{"formula": "MnB", "sg": "Cmcm", "case": "transition: Curie", "xc": "r²SCAN linear response", "Weiss temperature from linear-response exchange parameters [K]": 1064, "lab value": "MnB (Pnma): Curie-Weiss temperature = 579 K (from the paramagnetic susceptibility, on a polycrystal)"}